{"formula": "wurtzite InSb", "sg": "P63mc", "case": "started as wurtzite", "experiment": "InSb (F-43m): standard entropy = 86.2 J/(mol K) (298.15 K)", "xc": "PET-OMAD-S (machine-learned potential)", "entropy at 298.15 K [J/(mol K)]": 89.84}
{"formula": "tetragonal K2HgO2", "sg": "I4/mmm", "xc": "DFT (PBEsol)", "entropy at 298.15 K [J/(mol K)]": 172.95}
{"formula": "trigonal ordered InP0.5As0.5", "sg": "P3m1", "xc": "PET-OMAD-S (machine-learned potential)", "entropy at 298.15 K [J/(mol K)]": 72.16}
{"formula": "hexagonal Be", "sg": "P63/mmc", "experiment": "standard entropy = 9.5 J/(mol K) (298.15 K, evaluated compilation)", "xc": "PET-OMAD-S (machine-learned potential)", "entropy at 298.15 K [J/(mol K)]": 8.976}
{"formula": "trigonal GaBP2", "sg": "P3m1", "xc": "PET-OMAD-S (machine-learned potential)", "entropy at 298.15 K [J/(mol K)]": 79.16}
{"formula": "trigonal In2GaN3", "sg": "P-3m1", "xc": "PET-OMAD-S (machine-learned potential)", "entropy at 298.15 K [J/(mol K)]": 142.08}
{"formula": "CaSe", "sg": "P63/mmc", "experiment": "CaSe (Fm-3m): standard entropy = 67 J/(mol K) (single crystal, 298 K)", "xc": "DFT (PBEsol)", "entropy at 298.15 K [J/(mol K)]": 72.32}
{"formula": "tetragonal LiBeP", "sg": "P4/nmm", "xc": "DFT (PBEsol)", "entropy at 298.15 K [J/(mol K)]": 52.98}
{"formula": "4H-ZnS", "sg": "P63mc", "case": "started as P63mc", "experiment": "ZnS (sphalerite, F-43m): standard entropy = 57.7 J/(mol K) (298.15 K)", "xc": "PET-OMAD-S (machine-learned potential)", "entropy at 298.15 K [J/(mol K)]": 58.82}
{"formula": "GaAlN2", "sg": "R-3m", "xc": "PET-OMAD-S (machine-learned potential)", "entropy at 298.15 K [J/(mol K)]": 59.40}
{"formula": "rhombohedral ordered Zr0.5Ti0.5N", "sg": "R-3m", "xc": "PET-OMAD-S (machine-learned potential)", "entropy at 298.15 K [J/(mol K)]": 35.88}
{"formula": "trigonal GaAl2P3", "sg": "P3m1", "xc": "DFT (PBEsol)", "entropy at 298.15 K [J/(mol K)]": 138.12}
{"formula": "2H-AgGaO2", "xc": "PET-OMAD-S (machine-learned potential)", "entropy at 298.15 K [J/(mol K)]": 91.80}
{"formula": "rhombohedral Al4C3", "sg": "R-3m", "case": "at 10 GPa", "experiment": "Al4C3 (R-3m) at ambient pressure: standard entropy = 89 J/(mol K) (298 K)", "xc": "PET-OMAD-S (machine-learned potential)", "entropy at 298.15 K [J/(mol K)]": 84.70}
{"formula": "AlB2-type ScB2", "xc": "PET-OMAD-S (machine-learned potential)", "entropy at 298.15 K [J/(mol K)]": 34.98}
{"formula": "trigonal ScCuS2", "sg": "P3m1", "xc": "PET-OMAD-S (machine-learned potential)", "entropy at 298.15 K [J/(mol K)]": 113.88}
{"formula": "trigonal GaIn2P3", "sg": "P3m1", "xc": "PET-OMAD-S (machine-learned potential)", "entropy at 298.15 K [J/(mol K)]": 185.76}
{"formula": "trigonal ordered ZnS0.5Te0.5", "sg": "P3m1", "xc": "DFT (PBEsol)", "entropy at 298.15 K [J/(mol K)]": 72.16}
{"formula": "hcp Os", "experiment": "standard entropy = 32.6 J/(mol K) (298.15 K)", "xc": "DFT (PBEsol)", "entropy at 298.15 K [J/(mol K)]": 31.86}
{"formula": "trigonal ordered InAs0.75Sb0.25", "sg": "P3m1", "xc": "DFT (PBEsol)", "entropy at 298.15 K [J/(mol K)]": 82.02}
{"formula": "rhombohedral ordered Al0.25Sc0.25In0.5N", "sg": "R-3m", "xc": "PET-OMAD-S (machine-learned potential)", "entropy at 298.15 K [J/(mol K)]": 38.10}
{"formula": "trigonal ordered CdS0.5Te0.5", "sg": "P3m1", "xc": "DFT (PBEsol)", "entropy at 298.15 K [J/(mol K)]": 85.32}
{"formula": "kotulskite (PdTe)", "sg": "P63/mmc", "experiment": "standard entropy = 89.6 J/(mol K) (hexagonal, 298 K)", "xc": "DFT (PBEsol)", "entropy at 298.15 K [J/(mol K)]": 87.70}
{"formula": "AlB2-type HfB2", "sg": "P6/mmm", "experiment": "standard entropy = 10.2 cal/(mol K) (298 K)", "xc": "PET-OMAD-S (machine-learned potential)", "entropy at 298.15 K [J/(mol K)]": 45.93}